First-principles data

B1 AgCl was studied in r²SCAN, where its elastic constant C11 equals 70.1 GPa, its elastic constant C12 equals 40.7 GPa and its elastic constant C44 equals 5.6 GPa. As measured, it has a C11 of 60 GPa (NaCl structure), a C12 of 36.2 GPa (single crystal, 293 K, ultrasonic) and a C44 of 6.89 GPa (at a low temperature, from ultrasonic speeds of sound, on a single crystal).